Simulation summary

Task: estimate the r2SCAN meta-GGA result for Ruddlesden–Popper Ba₃O₇Sn₂.
Answer: mean atomic volume 15.5 A^3/atom

Task: estimate the r2SCAN meta-GGA result for orthorhombic Yb-Ni-Al compound YbNiAl₂ [Cmcm, #63].
Answer: mean atomic volume 17.6 A^3/atom
In the lab, it shows a volume of 17.04 Å³/atom (293 K, diffraction).